Computed values

Q: What does vdW-DF2 give for NaOsO3 in Pnma?
A: The spin magnetic moment of Os is 0.89 μ_B.
Measurements on NaOsO3 (Pnma) find an ordered moment of 1 μB (perovskite, for Os).